Within r²SCAN, Ca$_3$Sc$_2$Ti$_3$O$_{12}$ (space group R3) is found to have a ΔE$_f$ of -3.5 eV/atom. ZrVN2 (space group R-3m) was studied in GGA-PBEsol, where its min. optical phonon freq. at Γ (imag. as negative) equals 163.0 cm-1. SrPdBi (space group Pnma) was studied in GGA-PBE, where its volumetric mass density equals 8.23 g cm⁻³, its decomposition energy (negative if stable) equals -57 meV atom⁻¹, its cohesive energy per atom equals 3.37 eV/atom and its density of states at the Fermi energy equals 0.61 per eV per atom. As measured, unstrained ScNiSb (F-43m) has a thermal conductivity of 8.1 W/(m K) (295 K, measured total). Within PET-OMAD-S+D3(BJ) (machine-learned potential), half-Heusler ScNiSb (under biaxial strain of +0.75% in the (001) plane) is found to have a κ$_l$,avg (300 K) of 14.72 W/m·K, a κ$_L$ perpendicular to c at 300 K of 14.59 W/m·K, a κ$_L$,c(300 K) of 14.98 W/m·K and an average lattice thermal conductivity of the isotopically pure crystal at 300 K of 15.13 W/m·K. In experiments on PdCu3 (Pm-3m), the volume is 12.56 Å³/atom (diffraction). L12 PdCu3 (space group Pm-3m) was studied in EAM (force field), where its cell volume per atom equals 13 Å³ per atom. ThHg$_3$ (space group Fm-3m) was studied in r²SCAN, where its total magnetic moment per atom equals 0.0 μB/atom. Be$_2$VO$_3$F$_3$ (space group I2$_1$2$_1$2$_1$) was studied in r²SCAN, where its total magnetic moment per atom equals 0.0 μB/atom. Within r²SCAN+rVV10, Y2BiI2 (space group P-3m1) is found to have a plasma energy (minimum over polarisation directions) of 0.74 eV, a fraction of incident solar radiation absorbed by a flat surface of 68 %, a plasmonic figure of merit −ε′/ε″ at 633 nm of 0.00 and a reflectance R at λ = 633 nm of 15 %.